Measurements on BN (hexagonal (h-BN), P63/mmc) find a smallest direct gap of 6.45 eV (film, doped, 300 K, photocurrent excitation spectroscopy). With GFN1-xTB (tight binding), we obtain for BN (F-43m) (-3% biaxial strain in the (110) plane) a calculated smallest direct gap of 9.660 eV.

In the lab, bulk Si (diamond, Fd-3m) shows a smallest direct gap of 3.3 eV (300 K). Calculations on the (1 1 1) face of diamond cubic Si (H-terminated 12.6 Å slab) with rSCAN yield a calculated smallest direct gap of 2.037 eV.

As measured, unstrained GaP (F-43m) has a smallest direct gap of 2.77 eV (298 K, spectroscopic ellipsometry). With PBE+D3(BJ), we obtain for cubic GaP (ε$_{biax}$ = -3% in the (111) plane) a calculated smallest direct gap of 1.856 eV.

Calculations on CsTlTiF6 (P3m1) with HSE06 yield a calculated smallest direct gap of 5.467 eV.

Calculations on SnSiO4 (I-4) with mBJ yield a calculated smallest direct gap of 5.789 eV.

As measured, MgF2 (P42/mnm) has a band gap of 12.0 eV. Calculations on rutile MgF$_{2}$ (P4$_{2}$/mnm) with HSE06 yield a calculated smallest direct gap of 9.332 eV.

Measurements on GaN (P63mc) find a band gap of 3.42 eV (direct). With GW (G0W0 from PBE), we obtain for wurtzite GaN a calculated smallest direct gap of 3.118 eV.

Calculations on Hf2ZrGeSi2N8 (C2) (+2% uniaxial strain along [010]) with HSE06@PBE yield a calculated smallest direct gap of 3.089 eV.

With PBE+D3, we obtain for BaPbSn2O6 (I-42m) (on the lattice of SrPbSn2O6) a calculated smallest direct gap of 1.545 eV.

With PBE, we obtain for gallium scandium aluminum nitride (GaScAl$_{2}$N$_{4}$) (R$\bar{3}$m) a calculated smallest direct gap of 2.219 eV.

As measured, unstrained BaTiO3 (Pm-3m) has a band gap of 3.41 eV (thermal gap from high-temperature equilibrium conductivity (above 600 C), conductivity minimum vs PO2). Calculations on cubic perovskite BaTiO$_{3}$ (-0.5% [110] uniaxial strain) with PBEsol yield a calculated smallest direct gap of 1.859 eV.

With r2SCAN, we obtain for Ge$_{3}$Si (R$\bar{3}$m) (ε$_{biax}$ = +0.5% in the (0001) plane) a calculated smallest direct gap of 0.691 eV.

Experimentally, BeSe (F-43m) has a smallest direct gap of 5.5 eV (zincblende, direct gap at zone centre). With HSE06, we obtain for B3 BeSe a calculated smallest direct gap of 5.551 eV.

Experimentally, ZnSe (F-43m) has a band gap of 2.7 eV (p-type). Calculations on zinc-blende ZnSe (ε$_{biax}$ = -1.6% in the (001) plane) with GW (G0W0 from PBE) yield a calculated smallest direct gap of 2.401 eV.

In the lab, SrTe (Fm-3m) shows a smallest direct gap of 3.6 eV (optical spectroscopy). With GW (G0W0 from PBE), we obtain for rock-salt SrTe (Fm$\bar{3}$m) a calculated smallest direct gap of 3.596 eV.

Calculations on W$_{4}$SeTe$_{7}$ (P3m1) with vdW-DF-cx yield a calculated smallest direct gap of 0.645 eV.

Calculations on gallium aluminum antimonide (Ga$_{5}$AlSb$_{6}$) (C222) (ε$_{biax}$ = -4.5% in the (001) plane, all other strains zero) with PBE yield a calculated smallest direct gap of 0.445 eV.

Calculations on iron phosphide (FeP$_{2}$) (Pnnm) (with the lattice vectors of RuP$_{2}$) with GW (G0W0 from PBEsol) yield a calculated smallest direct gap of 0.671 eV.

With LDA, we obtain for mercury zinc sulfide (HgZn$_{2}$S$_{3}$) (P3m1) a calculated smallest direct gap of 0.596 eV.

Calculations on the (11$\bar{2}$0) face of AgHF$_{2}$ (R$\bar{3}$m) (5.6 Å slab) with HSE03 yield a calculated smallest direct gap of 3.694 eV.

Measurements on MgZnO2 (alloy, P63mc) find a band gap of 4.5 eV (film). Calculations on magnesium zinc oxide (MgZnO$_{2}$) (P3m1) (ε$_{biax}$ = +1.5% in the (0001) plane) with PBEsol yield a calculated smallest direct gap of 1.720 eV.

In experiments on Al0.5In0.5P (alloy, F-43m), the smallest direct gap is 2.69 eV (film, 5 K). With GW (G0W0 from PBE), we obtain for indium aluminum phosphide (InAlP$_{2}$) (P3m1) (ε$_{biax}$ = -1.5% in the (0001) plane) a calculated smallest direct gap of 2.392 eV.

In the lab, BAs (zinc blende, F-43m) at ambient pressure shows a smallest direct gap of 4.12 eV (300 K, spectroscopic ellipsometry). With GW (G0W0 from PBE), we obtain for cubic BAs (F-43m) (at 12 GPa) a calculated smallest direct gap of 4.218 eV.

Calculations on Al$_{4}$P$_{3}$As (R3m) with HSE06 yield a calculated smallest direct gap of 3.017 eV.